Simulation summary

| Formula | Space group | observed | Theory | Average volume per atom [Å3/atom] |
|---|---|---|---|---|
| SrSn3 | Pm-3m, cubic | - | DFT-r2SCAN | 28.4 |
| zinc-blende gallium arsenide | - | volume = 22.59 Å³/atom (diffraction) | DFT-PBE | 24.0 |